Simulation summary

[PET-MAD-S 1.6+D3(BJ) (machine-learned potential)] GaS (gallium monosulfide) (space group P-6m2), nanosheet, N = 3 layers: energy of cleavage = 0.3 J/m²
[r²SCAN+rVV10] zircon (ZrSiO4): bulk modulus B = 232 GPa [observed: bulk modulus 225 GPa (zircon)]
[DFT (r2SCAN)] ScZr2MoAg2 (space group P4/mmm): mean atomic volume = 20 Å³ per atom
[HSE06, on the structure from r²SCAN+rVV10] LiVRhGa (space group F-43m): ion-clamped dielectric constant from the HSE06 hybrid functional = 27.63
[r²SCAN+U] O4-type lithium cobaltate: formation energy per atom = -1.7 eV per atom [observed: LiCoO2 (R-3m): formation enthalpy -679.6 kJ/mol (powder, 300 K)]
[DFT (r2SCAN)] YSc2AlN4 (space group Cmmm): m_h* (harmonic average over directions) = 0.385 m₀
[DFT-PBE] Au2AgPd (space group P-6m2), (11-20) face, 7.2 Å thick layer: mean nearest-neighbour distance = 2.782 Å, slab thickness d between the centres of the outermost atoms = 5.809 Å, minimum atomic pair distance r_min = 2.678 Å
[r²SCAN+rVV10] TlReO4 (space group P-1): magnetic moment per atom = 0.0 μ_B/atom
[DFT-PBEsol] zinc-blende beryllium telluride, +2% axial strain in the [111] direction: electron effective mass m* = 0.34 m₀
[DFT (r2SCAN)] HgAuSCl (space group P21/m): calculated min. direct gap = 3.11 eV
[DFT (r2SCAN)] U2PtSi3 (space group Pmm2): ρ = 10.65 g/cm3, decomposition energy (negative if stable) = 14 meV/atom, crystal binding energy relative to isolated atoms = 5.81 eV per atom, DOS(E_F) = 0.62 per eV per atom
[PET-OMat-S (machine-learned potential)] HfSiC2 (space group P3m1) (remark: without LO-TO splitting): highest optical phonon frequency at Γ = 775 cm⁻¹
[r²SCAN+rVV10] AgNb2O4Br3 (space group Cmm2): formation energy per atom = -2.0 eV per atom
[DFT (r2SCAN)] PaWBeB (space group P212121): calculated band gap = 0.0 eV
[DFT (r2SCAN)] Ga2SiO5 (space group Cmc21): static dielectric constant ε_0 = 6
[DFT (r2SCAN)] Cs2Te (caesium telluride) (space group Pnma): formation energy per atom = -1.2 eV per atom [observed: formation enthalpy -361.42 kJ/mol (solution calorimetry)]